{"formula": "TiZn₅", "sg": "Cmmm", "xc": "hybrid DFT (HSE06)", "formation energy per atom [eV per atom]": -0.1}
{"formula": "La₅AsS₅", "sg": "C2/m", "xc": "r²SCAN+rVV10", "formation energy per atom [eV per atom]": -2.3}
{"formula": "LiCe₃SiS₇", "sg": "P6₃", "xc": "DFT (r2SCAN)", "formation energy per atom [eV per atom]": -2.0}
{"formula": "Sr₂IrGaN", "sg": "P4/mmm", "xc": "DFT-PBEsol", "formation energy per atom [eV per atom]": -0.5}
{"formula": "K2Zn2MnTe4", "sg": "C2/m", "xc": "r²SCAN+rVV10", "formation energy per atom [eV per atom]": -0.8}
{"formula": "In₇Ga₅S₁₈", "sg": "Cm", "xc": "r²SCAN+rVV10", "formation energy per atom [eV per atom]": -0.8}
{"formula": "Ba2Ni2CuN2", "sg": "Cmce", "xc": "DFT (r2SCAN)", "formation energy per atom [eV per atom]": -0.5}
{"formula": "RhIr₃", "sg": "Pm3̄m", "xc": "DFT (r2SCAN)", "formation energy per atom [eV per atom]": 0.0}
{"formula": "HfPt2Ga2", "sg": "Pmmn", "xc": "DFT (r2SCAN)", "formation energy per atom [eV per atom]": -0.8}
{"formula": "SrMgS2O8", "sg": "R-3", "xc": "MACE-MPA-0 (machine-learned potential)", "formation energy per atom [eV per atom]": -2.2}
{"formula": "W₄Cr", "sg": "I4/m", "xc": "DFT (r2SCAN)", "formation energy per atom [eV per atom]": 0.1}
{"formula": "KTl2USe4", "sg": "P2/m", "xc": "r²SCAN+rVV10", "formation energy per atom [eV per atom]": -1.0}
{"formula": "Zn₂TeSe", "sg": "P4̄m2", "xc": "r²SCAN+rVV10", "formation energy per atom [eV per atom]": -0.7}
{"formula": "magnesium niobate (MgNb₂O₆)", "sg": "P4₂/mnm", "case": "treated as non-magnetic", "experiment": "MgNb2O6 (Pbcn): formation enthalpy -2576 kJ/mol (powder, DSC heat of reaction of MgO with Nb2O5)", "xc": "DFT (r2SCAN)", "formation energy per atom [eV per atom]": -3.0}
{"formula": "Ca₂AsI", "sg": "R3̄m", "xc": "PET-OMAD-S (machine-learned potential)", "formation energy per atom [eV per atom]": -1.5}
{"formula": "SnSb₃", "sg": "R3̄m", "xc": "hybrid DFT (HSE06)", "remark": "doubtful: it includes the strain energy of another functional's geometry", "formation energy per atom [eV per atom]": 0.0}